Experiment gives unstrained TiO2 (anatase, I41/amd) a highest zone-centre phonon of 639 cm⁻¹ (powder, Raman). With DFT-r2SCAN, we obtain for anatase TiO2 (I41/amd) (+2% biaxial strain in the (100) plane) (remark: without LO-TO splitting) a maximum zone-center phonon frequency (no LO-TO splitting) of 650 1/cm. With DFT-PBEsol, we obtain for tetragonal VTi2ZrGe2 (P4mm) (remark: without LO-TO splitting) a maximum zone-center phonon frequency (no LO-TO splitting) of 354 1/cm. Calculations on tetragonal Pd5Fe4 (I4/mmm) with MEAM (force field) (remark: without LO-TO splitting) yield a maximum zone-center phonon frequency (no LO-TO splitting) of 193 1/cm. Calculations on orthorhombic Mg2AgF5 (Cmcm) with DFT-r2SCAN (remark: without LO-TO splitting) yield a maximum zone-center phonon frequency (no LO-TO splitting) of 535 1/cm. With SevenNet-0 (machine-learned potential), we obtain for CaCu2Sn2 (C2/m) (remark: without LO-TO splitting) a maximum zone-center phonon frequency (no LO-TO splitting) of 195 1/cm. Calculations on PtO2(O2) (C2/m) with r2SCAN+rVV10 (remark: without LO-TO splitting) yield a maximum zone-center phonon frequency (no LO-TO splitting) of 1610 1/cm. Calculations on tetragonal ZnNa2SiS4 (I-4) with DFT-r2SCAN (remark: without LO-TO splitting) yield a maximum zone-center phonon frequency (no LO-TO splitting) of 517 1/cm. With DFT-r2SCAN, we obtain for hexagonal LaCO3F (P-62m) (+3.6% shear strain between [0001] and [11-20]) (remark: without LO-TO splitting) a maximum zone-center phonon frequency (no LO-TO splitting) of 1468 1/cm. With DFT-PBEsol, we obtain for InGaAl2N4 (P3m1) (remark: without LO-TO splitting) a maximum zone-center phonon frequency (no LO-TO splitting) of 781 1/cm. Calculations on Ta2CrMn (P4/mmm) with DFT-PBEsol (remark: without LO-TO splitting) yield a maximum zone-center phonon frequency (no LO-TO splitting) of 303 1/cm. Calculations on orthorhombic VNb2TaN4 (Pmm2) (+2% biaxial strain in the (001) plane) with DFT-PBEsol (remark: without LO-TO splitting) yield a maximum zone-center phonon frequency (no LO-TO splitting) of 631 1/cm. With r2SCAN+U, we obtain for monoclinic NiLi2O3 (C2/m) (remark: without LO-TO splitting) a maximum zone-center phonon frequency (no LO-TO splitting) of 651 1/cm. With DFT-r2SCAN, we obtain for monoclinic WMo2Cr3B6 (C2) (on the lattice of Ta3Mo2WB6) (remark: without LO-TO splitting) a maximum zone-center phonon frequency (no LO-TO splitting) of 654 1/cm. With r2SCAN+rVV10, we obtain for cubic AuSr2Sb (Fm-3m) (remark: without LO-TO splitting) a maximum zone-center phonon frequency (no LO-TO splitting) of 122 1/cm. Calculations on tetragonal RbCs3Se2 (P-4m2) (at 0.5 GPa) with DFT (LDA) (remark: without LO-TO splitting) yield a maximum zone-center phonon frequency (no LO-TO splitting) of 117 1/cm. Experiment gives TaAs (I41md) a highest zone-centre phonon of 260.9 cm⁻¹ (non-centrosymmetric body-centred tetragonal, single crystal, 300 K, polarized Raman scattering). Calculations on tetragonal tantalum arsenide (I4_1md) with DFT-r2SCAN (remark: without LO-TO splitting) yield a maximum zone-center phonon frequency (no LO-TO splitting) of 259 1/cm. With AM05, we obtain for tetragonal Li2CsCl3 (P-4m2) (remark: without LO-TO splitting) a maximum zone-center phonon frequency (no LO-TO splitting) of 390 1/cm. With DFT-r2SCAN, we obtain for cubic GaAgLaCa (F-43m) (on the lattice of CaLaCuGa) (remark: without LO-TO splitting) a maximum zone-center phonon frequency (no LO-TO splitting) of 183 1/cm. With DFT-r2SCAN, we obtain for Cu3TaS3Te (R3m) (+1.12% shear strain between [0001] and [1-100]) (remark: without LO-TO splitting) a maximum zone-center phonon frequency (no LO-TO splitting) of 417 1/cm. Calculations on tetragonal CoIrSrB2 (I-4m2) with DFT-r2SCAN (remark: without LO-TO splitting) yield a maximum zone-center phonon frequency (no LO-TO splitting) of 674 1/cm. With PET-OMat-S (machine-learned potential), we obtain for rhombohedral Sn2Co3Sc2 (R3m) (remark: without LO-TO splitting) a maximum zone-center phonon frequency (no LO-TO splitting) of 248 1/cm. With DFT-PBEsol, we obtain for TiNbGe (Pmm2) (remark: without LO-TO splitting) a maximum zone-center phonon frequency (no LO-TO splitting) of 355 1/cm. With DFT-r2SCAN, we obtain for orthorhombic Ga5Ca3 (Cmcm) (remark: without LO-TO splitting) a maximum zone-center phonon frequency (no LO-TO splitting) of 214 1/cm. Calculations on tetragonal W3Mo2Ta (P4/mmm) with DFT-PBEsol (remark: without LO-TO splitting) yield a maximum zone-center phonon frequency (no LO-TO splitting) of 268 1/cm.